At the r2SCAN level, Sr2MnRuO6 [I4/mmm] shows a net magnetic moment of 0.00 μB per atom.
According to r2SCAN+U, FeO [I4/m] has a net magnetic moment of 0.00 μB per atom.
At the r2SCAN+rVV10 level, a nanosheet of VHfS$_4$ [P2/m] (layer number N = 1) shows a net magnetic moment of 0.17 μB per atom.
At the r2SCAN+U level, Pb$_2$VTcO$_6$ [Cc] shows a net magnetic moment of 0.30 μB per atom.
At the r2SCAN level, ZrNbAl [P4/nmm] shows a net magnetic moment of 0.00 μB per atom.
According to r2SCAN, NiMoF6 [Fm-3m] has a net magnetic moment of 0.50 μB per atom.
According to PBE, NaAlTe$_2$ [I4/mcm] has a net magnetic moment of 0.00 μB per atom.
At the r2SCAN level, BaCo2Al9 [P6/mmm] shows a net magnetic moment of 0.00 μB per atom.
At the r2SCAN level, double perovskite La$_2$CoFeO$_6$ [R$\bar{3}$] shows a net magnetic moment of 0.50 μB per atom.
According to r2SCAN, HfNiIr [Pnma] has a net magnetic moment of 0.00 μB per atom.
According to r2SCAN, Ca$_6$NiP$_4$ [P6$_3$mc] has a net magnetic moment of 0.00 μB per atom.
At the r2SCAN level, Lu$_3$Ag$_2$AuO$_6$ [C2/m] shows a net magnetic moment of 0.00 μB per atom.
According to vdW-DF3-opt2, ordered Mg$_{0.5}$Cd$_{0.5}$I$_2$ [R$\bar{3}$m] has a net magnetic moment of 0.00 μB per atom.
At the r2SCAN level, Li$_3$Sb(BO$_3$)$_2$ [P2$_1$/c] shows a net magnetic moment of 0.00 μB per atom.
As measured, MnNiSi (Pnma) has a saturation moment per atom of 0.8733 μB (saturation magnetization). At the PBE level, MnNiSi [P$\bar{6}$2m] shows a net magnetic moment of 0.99 μB per atom.
According to r2SCAN, BaTa2O6 [Fm-3m] has a net magnetic moment of 0.00 μB per atom.
According to r2SCAN, GdCo$_2$In [Pmma] has a net magnetic moment of 0.00 μB per atom.
At the r2SCAN+rVV10 level, Li$_2$ZnSiS$_4$ [Pmn2$_1$] shows a net magnetic moment of 0.00 μB per atom.
According to r2SCAN+rVV10, SrVOF5 [P1] has a net magnetic moment of 0.00 μB per atom.
At the r2SCAN level, UIr$_2$B$_2$C [I4/mmm] shows a net magnetic moment of 0.34 μB per atom.
According to r2SCAN+rVV10, Pb$_2$SnF$_6$ [Aem2] has a net magnetic moment of 0.00 μB per atom.
At the r2SCAN level, La$_2$NiI$_2$ [P$\bar{6}$m2] shows a net magnetic moment of 0.18 μB per atom.
According to r2SCAN, Re2Al3Si [P4mm] has a net magnetic moment of 0.11 μB per atom.
At the r2SCAN+U level, SrMnGeO5 [C2/c] shows a net magnetic moment of 0.00 μB per atom.
According to r2SCAN+rVV10, K$_2$UO$_3$(O$_2$) [Immm] has a net magnetic moment of 0.00 μB per atom.
According to HSEsol, Sr$_2$SiSe$_4$ [Pnma] has a net magnetic moment of 0.00 μB per atom.
According to r2SCAN, Mo$_3$Si$_4$ [I4/mmm] has a net magnetic moment of 0.00 μB per atom.
At the r2SCAN level, CdZn(CO3)2 [R-3] shows a net magnetic moment of 0.00 μB per atom.
At the r2SCAN level, La$_2$Yb [P$\bar{3}$m1] shows a net magnetic moment of 0.02 μB per atom.
At the r2SCAN level, Ga$_6$Ge$_2$SiS$_3$ [Pna2$_1$] shows a net magnetic moment of 0.00 μB per atom.
At the r2SCAN+rVV10 level, FeO(OH) [R3m] shows a net magnetic moment of 0.00 μB per atom.
According to r2SCAN, YCuMgTe$_3$ [R3m] has a net magnetic moment of 0.00 μB per atom.